Q: What does WC give for cubic MgZrRuRh in F-43m?
A: The electronic density of states near the Fermi level (within about 0.2 eV) is 0.603 states/eV per atom and the average band velocity magnitude at E_F is 5.037 10⁵ m/s.

Q: What does HSE06 hybrid DFT give for cubic Co2NiGa in F-43m?
A: The electronic density of states near the Fermi level (within about 0.2 eV) is 0.441 states/eV per atom, the spin polarization around the Fermi energy is -43.17 % and the largest on-site spin moment is 2.160 μ_B.

Task: estimate the r2SCAN+D3(BJ)-ATM result for hexagonal WV3C4 in P-6m2 (cell parameters taken from WMo3C4).
Answer: electronic density of states near the Fermi level (within about 0.2 eV) 0.856 states/eV per atom

Q: What does PBEsol+SOC give for tetragonal Zr4Cr2IrRh in P4/mmm?
A: The electronic density of states near the Fermi level (within about 0.2 eV) is 0.758 states/eV per atom, the largest on-site spin moment is 1.095 μ_B and the largest orbital moment magnitude on any atom is 0.012 μ_B.

Q: What does PBEsol+SOC give for rhombohedral CuAl4 in R-3m?
A: The electronic density of states near the Fermi level (within about 0.2 eV) is 0.368 states/eV per atom.

Q: What does GGA-PBEsol give for monoclinic Sr2IrInO6 in C2/m?
A: The electronic density of states near the Fermi level (within about 0.2 eV) is 0.489 states/eV per atom and the largest on-site spin moment is 1.076 μ_B.

Task: estimate the HSE06 hybrid DFT result for monoclinic Ba2CaNbSe6 in C2/m.
Answer: electronic density of states near the Fermi level (within about 0.2 eV) 0.215 states/eV per atom

Task: estimate the DFT-LDA result for tetragonal Nb2Pt in I4/mcm ((001) biaxial strain, ε_∥ = +1.6%, ε_⊥ = 0).
Answer: electronic density of states near the Fermi level (within about 0.2 eV) 0.991 states/eV per atom

Q: What does HISS+SOC give for hexagonal zinc diphosphide in P63/mmc (remark: doubtful)?
A: The electronic density of states near the Fermi level (within about 0.2 eV) is 0.293 states/eV per atom.

Q: What does HSE06 hybrid DFT give for orthorhombic Mg2Pd2Al in Immm?
A: The electronic density of states near the Fermi level (within about 0.2 eV) is 0.335 states/eV per atom, the isotropic shear modulus μ (Hill approximation) is 30.07 GPa, the Hill Young's modulus E_H is 80.90 GPa, the Poisson's ratio from the Hill-averaged bulk and shear moduli is 0.345, the longitudinal sound velocity v_l (polycrystalline) is 4.817 km s⁻¹ and the polycrystalline transverse sound velocity is 2.342 km s⁻¹.

Task: estimate the HSE06 hybrid DFT result for the (100) surface of tetragonal YNi2Al2 in I4/mmm (thickness t = 6.0 Å) (remark: doubtful).
Answer: electronic density of states near the Fermi level (within about 0.2 eV) 0.566 states/eV per atom

Q: What does GGA-PBEsol give for a film, in (010) orientation, of TaWMo2 (ca. 9 Å thick, in the ordered crystal's own setting, outermost Mo sites occupied by Ti)?
A: The electronic density of states near the Fermi level (within about 0.2 eV) is 1.119 states/eV per atom.

Q: What does DFT-LDA give for cubic PdAgZnIn in F-43m?
A: The electronic density of states near the Fermi level (within about 0.2 eV) is 0.287 states/eV per atom and the average band velocity magnitude at E_F is 12.23 10⁵ m/s.

Task: estimate the revTPSS result for Nb3Ni2 in P63/mmc.
Answer: electronic density of states near the Fermi level (within about 0.2 eV) 1.220 states/eV per atom

Task: estimate the OFR2 result for Hf3CN in R3m.
Answer: electronic density of states near the Fermi level (within about 0.2 eV) 0.593 states/eV per atom

Task: estimate the r2SCAN+D3(BJ) result for rock-salt cadmium oxide (uniaxially strained by -2.4% along [001]).
Answer: electronic density of states near the Fermi level (within about 0.2 eV) 0.030 states/eV per atom, strain energy 3.972 meV atom⁻¹ and tension-positive uniaxial stress -4.222 GPa

Task: estimate the HSE06 hybrid DFT result for AuCu3-type PuPt3 (remark: doubtful).
Answer: electronic density of states near the Fermi level (within about 0.2 eV) 0.606 states/eV per atom, spin polarization around the Fermi energy 89.54 % and largest on-site spin moment 4.220 μ_B

Q: What does GGA-PBEsol give for VWCN in P3m1 (-0.8% uniaxial strain along [11-20])?
A: The electronic density of states near the Fermi level (within about 0.2 eV) is 0.217 states/eV per atom, the average band velocity magnitude at E_F is 2.768 10⁵ m/s, the strain energy is 1.125 meV atom⁻¹ and the tension-positive uniaxial stress is -4.948 GPa.

Task: estimate the AM05+SOC result for Au2InSn in P4/mmm (on the lattice of Au2AgSn).
Answer: electronic density of states near the Fermi level (within about 0.2 eV) 0.405 states/eV per atom

Task: estimate the DFT-LDA result for WC-type niobium nitride.
Answer: electronic density of states near the Fermi level (within about 0.2 eV) 0.131 states/eV per atom, direction-averaged ω_p 1.774 eV, intraband plasma energy for polarisation parallel to the c axis 1.492 eV, direction-averaged ρλ 52.23 10⁻¹⁶ Ω m², resistivity–mean free path product in the basal plane 46.48 10⁻¹⁶ Ω m² and out-of-plane (c-axis) ρλ product 69.40 10⁻¹⁶ Ω m²
When NbN (Fm-3m) is measured, the plasma energy is 10.6 eV (film, ellipsometry) and the plasma energy is 7.17 eV (film, 295 K, Drude-Lorentz fit to published optical spectra).

Q: What does r2SCAN+rVV10 give for the (010) surface of orthorhombic La2NiSb in Pnma (thickness t = 11.2 Å)?
A: The electronic density of states near the Fermi level (within about 0.2 eV) is 0.795 states/eV per atom.

Task: estimate the rSCAN result for trigonal HgGeTe in P3m1.
Answer: electronic density of states near the Fermi level (within about 0.2 eV) 0.222 states/eV per atom and average band velocity magnitude at E_F 6.356 10⁵ m/s

Q: What does HISS give for the (010) surface of MnFe2Ga in Immm (8.0 Å film)?
A: The electronic density of states near the Fermi level (within about 0.2 eV) is 0.292 states/eV per atom, the spin polarization around the Fermi energy is -0.14 % and the largest on-site spin moment is 4.228 μ_B.

Task: estimate the r2SCAN+SOC result for monoclinic TiCr2S6 in C2/m.
Answer: electronic density of states near the Fermi level (within about 0.2 eV) 0.404 states/eV per atom, largest on-site spin moment 2.720 μ_B and largest orbital moment magnitude on any atom 0.018 μ_B

Q: What does r2SCAN-L give for alpha-ThSi2-type lanthanum disilicide?
A: The electronic density of states near the Fermi level (within about 0.2 eV) is 0.469 states/eV per atom.

Task: estimate the DFT-LDA result for La2CoSn in R3m.
Answer: electronic density of states near the Fermi level (within about 0.2 eV) 0.882 states/eV per atom and average band velocity magnitude at E_F 2.533 10⁵ m/s

Task: estimate the r2SCAN+rVV10 result for Sc4AsSe3 in Cmmm (+1% biaxial strain in the (001) plane).
Answer: electronic density of states near the Fermi level (within about 0.2 eV) 0.474 states/eV per atom, strain energy 2.038 meV atom⁻¹ and average of the two in-plane principal stresses (tension taken as positive) 1.610 GPa

Task: estimate the GGA-PBEsol result for A15 V3Pd in Pm-3n (+1.2% shear strain between [110] and [001]).
Answer: electronic density of states near the Fermi level (within about 0.2 eV) 1.606 states/eV per atom, strain energy 0.382 meV atom⁻¹ and shearing stress 0.795 GPa

Q: What does GGA-PBEsol give for a film, in (110) orientation, of Au3Sn2Sb (approximately 13 Å thick, indexed in the unit cell of the ordered structure) (remark: doubtful)?
A: The electronic density of states near the Fermi level (within about 0.2 eV) is 0.425 states/eV per atom.

Task: estimate the HSE06 hybrid DFT result for AlB2-type TiB2 in P6/mmm (+2.4% uniaxial strain along [11-20]).
Answer: electronic density of states near the Fermi level (within about 0.2 eV) 0.097 states/eV per atom, strain energy 9.989 meV atom⁻¹ and tension-positive uniaxial stress 15.64 GPa

Q: What does DFT-LDA give for tetragonal Sr2TaO4 in I4/mmm (uniaxially strained by +3% along [100], zero transverse strain)?
A: The electronic density of states near the Fermi level (within about 0.2 eV) is 0.365 states/eV per atom.

Task: estimate the HSE06 hybrid DFT result for tetragonal CoPd2Zn in P4mm ((001) biaxial strain, ε_∥ = +1.5%, ε_⊥ = 0).
Answer: electronic density of states near the Fermi level (within about 0.2 eV) 0.420 states/eV per atom, spin polarization around the Fermi energy -43.86 % and largest on-site spin moment 2.290 μ_B